| Crystal | Space group | Case | Theory | Remark | Result | expt. |
|---|---|---|---|---|---|---|
| o-SiP2 | Pbam, No. 55 | p-type carriers | HSE06 with spin–orbit coupling | - | thermoelectric power (TEP) at 600 K with doping of 1e+18 per cubic centimetre 642 μV/K; thermoelectric power (TEP) at 600 K with doping of 1e+19 per cubic centimetre 444 μV/K; thermoelectric power (TEP) at 600 K with doping of 1e+20 per cubic centimetre 250 μV/K; thermoelectric power (TEP) at 600 K with doping of 1e+21 per cubic centimetre 86 μV/K | - |
| monoclinic PtCu5 | C2/m, No. 12 | - | r2SCAN | - | D(EF) with spin-orbit interaction 0.31 per eV per atom; cohesion energy calculated with SO coupling 4.20 eV atom⁻¹ | - |
| Hf2Ti4Al3C3 | C2/c | - | r2SCAN | - | computed band gap with SOC 0.00 eV | - |
| rhombohedral K4AgPu3Se8 | R-3m, No. 166 | - | r²SCAN+rVV10 | - | Drude plasma energy ħΩ_p 0.25 eV; root-mean-square Fermi velocity 0.35 ×10⁵ m/s; λ × ρ0 296 ×10⁻¹⁶ Ω m²; lowest plasma frequency ωp 0.03 eV; highest plasma frequency ωp in any direction 0.31 eV; ρλ along the most favorable axis 198 ×10⁻¹⁶ Ω m² | - |
| trigonal TlInUCl6 | P-31c, No. 163 | - | r²SCAN+U | - | distance to the convex hull 76 meV atom⁻¹; calculated density 4.01 g/cm3 | - |
| orthorhombic AgPS | Pnma, No. 62 | - | r2SCAN | - | Δa/a (%) per 1% ΔV/V 0.22; axial strain εb (%) at a volume strain of 1% 0.48; Δc/c (%) per 1% ΔV/V 0.29 | - |
| YCo2Ga | R-3m | - | r2SCAN | - | NN Co–Ga separation 2.40 Å; NN Y–Co separation 2.67 Å | - |
| IrV2Se6 | P-1 | - | r²SCAN+rVV10 | - | mean net atomic charge of Ir from Bader analysis 0.14 e; mean net atomic charge of V from Bader analysis 1.39 e; mean net atomic charge of Se from Bader analysis -0.49 e | - |
| monoclinic TiVO4 | P21, No. 4 | - | r²SCAN+U | - | calculated density 4.44 g/cm3; formation energy ΔEcp relative to the most competing phases 20 meV atom⁻¹ | - |
| tetragonal TmPO4 | I41/amd, No. 141 | at 600 K | r2SCAN | - | lattice thermal conductivity along the a axis 7.0 W/m-K; κL,b 7.0 W/m-K; κ_lat (c axis) 9.3 W/m-K | - |
| tetragonal Au6GaBi | P4/mmm, No. 123 | - | r2SCAN | - | NN Au–Ga separation 2.65 Å; closest Au–Au contact distance 2.74 Å; NN Au–Bi separation 3.10 Å | - |
| cubic Hf2CuGa | Fm-3m, No. 225 | (110) surface, 4.6 Å film | r2SCAN | - | average nearest-neighbor distance 2.655 Å; distance between the top and bottom atomic planes of the slab 3.014 Å; minimum atomic pair distance r_min 2.600 Å | - |
| PdTcF6 | R-3 | - | r2SCAN | - | distance to the convex hull 0.0 meV atom⁻¹; atomization energy per atom 4.04 eV atom⁻¹; calculated density 4.93 g/cm3 | - |
| rhombohedral CaMg2Au4Zn | R-3m, No. 166 | - | r2SCAN | - | single-crystal elastic constant C11 130 GPa; single-crystal elastic constant C12 57.3 GPa; single-crystal elastic constant C13 52.2 GPa; single-crystal elastic constant C33 63.8 GPa; single-crystal elastic constant C44 17.0 GPa; single-crystal elastic constant C14 -13.6 GPa | - |
| trigonal RbFeMo2O8 | P-3m1, No. 164 | - | r²SCAN0 | - | local spin moment on Fe 4.16 μB | RbFeMo2O8 (P-3): ordered moment = 3.9 μB (for Fe, 2 K, neutron diffraction) |
| Li3MnH7 | Cm | - | r2SCAN | - | distance to the convex hull 44 meV atom⁻¹; atomization energy per atom 2.44 eV atom⁻¹; calculated density 1.74 g/cm3 | - |
| rhombohedral RbZnP3O9 | R32, No. 155 | - | r2SCAN | - | effective mass of electrons in the (001) plane 0.53 mₑ; electron mass parallel to the c-axis 0.54 mₑ | - |
| monoclinic BaAsS2 | P21/c, No. 14 | - | r²SCAN+rVV10 | - | distance to the convex hull 27 meV atom⁻¹; atomization energy per atom 4.22 eV atom⁻¹; calculated density 4.15 g/cm3 | - |
| orthorhombic Al2O3 | Pbcn, No. 60 | point defect V_Al | r²SCAN with HSE06 band edges | - | zero-phonon transition energy for electron capture by the q = -2 defect 4.20 eV; E_rel (e⁻ capture at q = -2) 1.38 eV; average phonon energy ⟨ħω⟩ for electron trapping at a defect of charge -2 81 meV; Huang–Rhys factor (lower bound) for electron capture in the -2 charge state 17.1; configuration-coordinate crossing-point barrier for electron capture by the -2 charge state 1.43 eV; emission maximum assuming radiative electron capture by a center of charge -2 2.81 eV | - |
| rhombohedral CdInSbTe | R3m, No. 160 | point defect V_In, in the growth that favours it most | r²SCAN+rVV10 with HSE06 band edges | - | formation energy at the VBM for charge state +1 1.77 eV; formation energy at the VBM for charge state 0 2.50 eV; formation energy at the VBM for charge state -2 3.31 eV; formation energy at the VBM for charge state -3 3.96 eV | - |
| tetragonal ZrFePt2 | I4/mmm, No. 139 | - | r2SCAN | - | saturation magnetic polarisation Js 0.51 T; spin polarization at the Fermi level -30 % | - |
| rhombohedral ordered Zr0.75Ti0.25S2 | R-3m, No. 166 | ultrathin sheet, 2 layers | rVV10 | - | energy of cleavage 0.36 J/m² | - |
| Cu2ZnPbTe4 | I-42m | - | LDA | doubtful: it includes the strain energy of another functional's geometry | ΔEf -0.10 eV atom⁻¹ | - |
| GaN | - | C_N–As_N center | r2SCAN | - | (2+/3+) triple donor level above the valence band -0.61 eV; (+/2+) double donor level above the valence band -0.35 eV; (0/+) donor level above the valence band 0.38 eV; acceptor ionization energy (-/0) 1.01 eV | - |